Simulation summary

Al3NP2 (P3m1), -0.8% biaxial strain in the (11-20) plane by DFT-PBEsol → frequency of the lowest Γ-point optical mode (negative values denote imaginary frequencies) 83.68 cm^-1
cesium nickel palladium oxide Cs4NiPdO4 (C2/m) by r2SCAN+rVV10 → ΔEf -1.13 eV per atom
O3-NaRhO2 (R-3m), -4.5% biaxial strain in the (0001) plane by DFT-PBEsol (remark: doubtful) → hole effective mass (harmonic mean over directions) 2.796 m₀
GaBP2 (P3m1), under biaxial strain of +2.4% in the (0001) plane by PET-OMat-S (machine-learned potential) → V/N 16.7 Å3/atom
EuGeF (R-3m) by DFT (r2SCAN) → mass density 6.66 g cm⁻³, cohesive energy 4.63 eV per atom, density of states at the Fermi level 0.03 per eV per atom
Ce-Rh-Ga compound Ce2Rh3Ga (R-3m) by DFT (r2SCAN) → mass density 10.10 g cm⁻³, signed distance to the hull of all other phases (positive above) -37 meV atom⁻¹, cohesive energy 5.40 eV per atom, density of states at the Fermi level 0.88 per eV per atom
MnP-type vanadium monosulfide by DFT-PBEsol → magnetic moment 0.00 μB per atom
lithium europium molybdenum nitride Li3EuMoN4 (I222), U: 5, valence: 3 by r2SCAN+U, with Eu³⁺ and U = 5 eV → top of the occupied 4f states (r2SCAN+U) -4.9 eV, r2SCAN+U energy of the lowest unoccupied 4f state 0.5 eV
TiRuAl (I4mm) by DFT-PBEsol → magnetic moment 0.22 μB per atom
hcp yttrium by DFT (r2SCAN) → resistivity–mean free path product in the basal plane 16.36 10⁻¹⁶ Ω m², ρλ along the c-axis 6.381 10⁻¹⁶ Ω m²
antifluorite sodium telluride, -2% [001] uniaxial strain by PET-OMat-S (machine-learned potential) → V/N 32.6 Å3/atom; vs measured: unstrained Na2Te (Fm-3m): volume = 32.42 Å³/atom (diffraction)
calcium fluorosilicate (CaSiF6) (Fm-3m) by DFT (r2SCAN) → mass density 2.48 g cm⁻³, signed distance to the hull of all other phases (positive above) -60 meV atom⁻¹, cohesive energy 5.27 eV per atom; vs measured: CaSiF6 (phase not stated): density = 2.66 g/cm³ (291 K)
lead tungsten molybdenum oxide Pb2WMoO8 (I-4), under biaxial strain of +1.5% in the (100) plane by optB88-vdW (remark: doubtful) → hole effective mass (harmonic mean over directions) 1.676 m₀
KPtP (P213) by DFT-PBEsol → electron-phonon resistivity at 300 K along the direction of highest conductivity 36.67 μΩ·cm, resistivity anisotropy ρ_max/ρ_min 1.00, resistivity due to phonon scattering at 77 K, calculated with Ziman's formula 5.11 μΩ·cm, temperature coefficient of the phonon-limited resistivity at 300 K 0.38 % per K, τ_Drude(300 K) 19.0 fs, plasma frequency (PBEsol) 2.65 eV
Li2PdAg2 (R-3m) by DFT (r2SCAN) → r2SCAN resistivity of a square wire of width 8 nm at 300 K 7.0 μΩ·cm
cristobalite-type boron arsenate by HSE06@PBE → calculated minimum direct band gap 6.815 eV